- YVO2(SeO3)2 in Aem2: HSE06 calculated band gap 2.5 eV; vs experiment: band gap = 2.7 eV (powder, UV-vis diffuse reflectance)
- Dy3CuGeS7 in P63: r²SCAN elastic constant (C11) 134 GPa, elastic constant (C12) 42.8 GPa, elastic constant (C13) 56.1 GPa, elastic constant (C33) 67.4 GPa, elastic constant (C44) 41.1 GPa
- LiTl2AlCl6 in Fm-3m: HSE06 calculated least direct gap 5.24 eV, calculated band gap with spin-orbit coupling 4.95 eV, calculated least direct gap with spin-orbit coupling 4.95 eV
- Y3FeGe3 in C2/m: r²SCAN states at the Fermi level per eV per atom of its element (Y 4d) 0.53, states at the Fermi level per eV per atom of its element (Fe 3d) 0.69, states at the Fermi level per eV per atom of its element (Ge 4s) 0.010, states at the Fermi level per eV per atom of its element (Ge 4p) 0.15
- Co2TaGa in Fm-3m, elements: metals: r²SCAN energy of the cheapest swap of two unlike atoms 2.09 eV
- SnSe2 in R-3m: r²SCAN+rVV10 and r²SCAN electron Frohlich coupling 0.699, electron polaron binding 18 meV, electron polaron mass 0.37 m_e, mean longitudinal polar phonon 25 meV
- Nb3V3N in Fd-3m: r²SCAN nearest neighbours (Nb–N) 2.19 Å, nearest neighbours (V–V) 2.51 Å
- CaNiAs in P-6m2: r²SCAN sunlight absorbed by an opaque piece 49 %, daylight through a 10 nm film 51 %, width of hyperbolic range 0.58 eV, mean interband ε2 from 800 to 2500 nm 13
- NaAg5Br8 in I-4: r²SCAN+rVV10 calculated band gap 0.0 eV
- Li8LuO6 in R-3: r²SCAN nearest neighbours (Li–O) 1.87 Å, nearest neighbours (Lu–O) 2.18 Å
- AgGaGeSe4 in I-4, hole transport: HSE06+SOC highest power factor over relaxation time (300 K) 27 ×10¹⁰ W/(m K² s), highest power factor over relaxation time (600 K) 47 ×10¹⁰ W/(m K² s), highest power factor over relaxation time (900 K) 54 ×10¹⁰ W/(m K² s)
- MgCd2Zn3Te6 in Cm: HSE06 calculated band gap 1.8 eV